DFT results

[r2SCAN] copper silver aluminum oxide CuAg2Al3O6 (C2/m): directionally averaged linear coefficient of thermal expansion (CTE) at room temperature = 6.825 10⁻⁶/K, Grüneisen coefficient at a temperature of 300 K = 1.277, heat capacity Cp at room temperature = 217.4 J/(mol K), entropy S at T = 298.15 K = 204.5 J/(mol K)
[PET-OMAD-S (machine-learned potential)] delafossite AgAlO2 (R-3m): directionally averaged linear coefficient of thermal expansion (CTE) at room temperature = 7.531 10⁻⁶/K, Grüneisen coefficient at a temperature of 300 K = 1.307, heat capacity Cp at room temperature = 74.72 J/(mol K), entropy S at T = 298.15 K = 72.20 J/(mol K)
[r2SCAN] Pd4SO3 (I-42m): directionally averaged linear coefficient of thermal expansion (CTE) at room temperature = 5.332 10⁻⁶/K, Grüneisen coefficient at a temperature of 300 K = 0.962, heat capacity Cp at room temperature = 163.28 J/(mol K), entropy S at T = 298.15 K = 181.12 J/(mol K)
[r2SCAN] wurtzite GaP (P63mc): directionally averaged linear coefficient of thermal expansion (CTE) at room temperature = 4.566 10⁻⁶/K, Grüneisen coefficient at a temperature of 300 K = 0.676, heat capacity Cp at room temperature = 43.54 J/(mol K), entropy S at T = 298.15 K = 51.26 J/(mol K) [measured: GaP (F-43m): Grüneisen parameter 0.76 (high-temperature value, thermal expansion), heat capacity 43.64 J/(mol K), standard entropy 52.33 J/(mol K) (298 K); GaP (cubic, F-43m): linear thermal expansion coefficient 5.3 10⁻⁶/K]
[PBEsol] Al8Cu3Ir intermetallic (P422): directionally averaged linear coefficient of thermal expansion (CTE) at room temperature = 13.07 10⁻⁶/K, Grüneisen coefficient at a temperature of 300 K = 1.798, heat capacity Cp at room temperature = 283.1 J/(mol K), entropy S at T = 298.15 K = 344.2 J/(mol K)
[PET-OMAD-S (machine-learned potential)] niningerite (MgS): directionally averaged linear coefficient of thermal expansion (CTE) at room temperature = 19.58 10⁻⁶/K, Grüneisen coefficient at a temperature of 300 K = 1.958, heat capacity Cp at room temperature = 46.68 J/(mol K), entropy S at T = 298.15 K = 51.00 J/(mol K) [measured: linear thermal expansion coefficient 14.6 10⁻⁶/K (cubic), heat capacity 45.6 J/(mol K) (298.15 K, evaluated compilation), standard entropy 50.3 J/(mol K) (niningerite, 298.15 K)]
[PET-OMAD-S (machine-learned potential)] Zr2Si2SeS (P4mm): directionally averaged linear coefficient of thermal expansion (CTE) at room temperature = 9.556 10⁻⁶/K, Grüneisen coefficient at a temperature of 300 K = 1.555, heat capacity Cp at room temperature = 136.32 J/(mol K), entropy S at T = 298.15 K = 153.72 J/(mol K)
[PET-OMAD-S (machine-learned potential)] scandium nickel platinum antimonide Sc4NiPt3Sb4 (P-43m): directionally averaged linear coefficient of thermal expansion (CTE) at room temperature = 9.258 10⁻⁶/K, Grüneisen coefficient at a temperature of 300 K = 1.649, heat capacity Cp at room temperature = 286.7 J/(mol K), entropy S at T = 298.15 K = 407.9 J/(mol K)